{"formula": "monoclinic Ho2O3", "sg": "C2/m, no. 12", "xc": "GGA-PBE", "density [g/cm^3]": 9.13, "E_hull (compound itself excluded from the hull) [meV per atom]": 46, "experiment": "Ho2O3 (cubic, Ia-3): density = 8.36 g/cm³"}
{"formula": "rock-salt CaSe", "sg": "Fm-3m, no. 225", "case": "at 1.5 GPa", "xc": "optB88-vdW", "volume per atom [Å3/atom]": 25.3}
{"formula": "defect chalcopyrite ZnIn2Te4", "xc": "HSE", "calculated Eg^dir [eV]": 1.71, "density [g/cm^3]": 5.55, "E_hull (compound itself excluded from the hull) [meV per atom]": -25, "experiment": "smallest direct gap = 1.87 eV (reflectivity), density = 5.83 g/cm³ (defect chalcopyrite)"}
{"formula": "tetragonal Ga3AsP2", "sg": "I-4m2, no. 119", "xc": "r²SCAN", "volume per atom [Å3/atom]": 21.1}
{"formula": "R-phase TiNi", "sg": "P-3, no. 147", "xc": "r²SCAN", "density [g/cm^3]": 6.64, "electronic DOS g(EF) [per eV per atom]": 0.75, "experiment": "TiNi (high-temperature phase, Pm-3m): density = 6.45 g/cm³ (Nitinol, near-equiatomic)"}
{"formula": "Tl2MoBr4", "sg": "P4/mmm", "xc": "r²SCAN+U", "volume per atom [Å3/atom]": 35.9}
{"formula": "ZnIn2O4", "sg": "Fd-3m", "case": "on the lattice of ZnGa2O4", "xc": "GGA-PBEsol", "nearest-neighbor distance averaged over all atoms [angstrom]": 1.910, "average distance from the In site to its 6 nearest neighbors [angstrom]": 2.066}
{"formula": "cubic ZrCoP", "sg": "F-43m, no. 216", "xc": "r²SCAN", "directional harmonic mean hole mass ⟨1/mh*⟩⁻¹ [mₑ]": 1.180}
{"formula": "monoclinic NaVWO6", "sg": "Cm, no. 8", "xc": "r²SCAN", "density [g/cm^3]": 5.08, "E_hull (compound itself excluded from the hull) [meV per atom]": 14, "cohesive energy (E_coh) [eV atom⁻¹]": 5.82}
{"formula": "V2AlC MAX phase", "case": "at 3 GPa", "xc": "GGA-PBEsol", "intrinsic resistivity at 300 K [micro-ohm cm]": 16.0, "experiment": "V2AlC (P63/mmc) at ambient pressure: resistivity = 80 μΩ cm (polycrystal, 295 K, four-probe)"}
{"formula": "InAl3Sb4", "sg": "P-43m", "xc": "GGA-PBEsol", "lowest zone-center optical phonon frequency (negative if imaginary) [cm-1]": 46.35, "lattice thermal conductivity (κxx + κyy + κzz)/3 at room temperature [W/m·K]": 16.63, "Tr(κL)/3 at room temperature with zero isotopic mass variance [W/m·K]": 16.79}
{"formula": "Ir2RhPt", "sg": "P4mm", "xc": "GGA-PBE", "ρλ perpendicular to the c-axis [10⁻¹⁶ Ω m²]": 4.357, "ρ × λ parallel to the c axis [10⁻¹⁶ Ω m²]": 6.791}